Calculated properties

## ordered PdSe1.5S0.5 in P21, no. 4
r²SCAN+rVV10 results
calculated band gap: 0.0 eV

## InGa2AlP4 in I-42m
HSE06@PBE results
calculated band gap: 2.3 eV

## HPC-bismuth oxide
r²SCAN+rVV10 results
calculated band gap: 1.9 eV
experiment: Bi2O3 (P21/c): band gap = 2.8 eV (approximate)

## ScGaAl2N4 in P-42m, +3.6% biaxial strain in the (001) plane
PW91 results
calculated band gap: 2.6 eV

## NaCdF3 in Pnma
HSE results
calculated band gap: 5.3 eV

## Tl2CdF4 in C2/m, no. 12
HSE results
calculated band gap: 3.8 eV

## YPdPo in F-43m, no. 216
r²SCAN+rVV10 results
calculated band gap: 0.0 eV

## Na2H3CO4F in P21/m, no. 11
mBJ results
calculated band gap: 8.5 eV

## KZn4SbO3 in P-6m2, no. 187
r²SCAN results
calculated band gap: 0.3 eV

## RbPN2 in I-42d
r²SCAN results
calculated band gap: 3.6 eV

## MgZn4O5 in P63mc
HSE06@PBE results
calculated band gap: 2.9 eV
experiment: Mg0.2Zn0.8O (wurtzite, P63mc): band gap = 3.58 eV (film, 300 K, UV-Vis transmittance and reflectance)

## MgAgAs-type TiPtGe, under 3 GPa pressure
DFT-LDA results
calculated band gap: 0.9 eV

## Sr2Co2O5 in Pmmm, no. 47
r²SCAN results
calculated band gap: 0.6 eV

## barium antimonate (BaSb2O6) in P-31m, no. 162
HSE results
calculated band gap: 4.9 eV

## beta-silicon nitride(0001) slab, film thickness 5.9 Å
GGA-PBEsol results
calculated band gap: 2.3 eV
experiment: bulk Si3N4 (amorphous): band gap = 5.0 eV (298 K)

## TmOI in P4/nmm
HSE results
remark: 4f levels left out
calculated band gap: 4.3 eV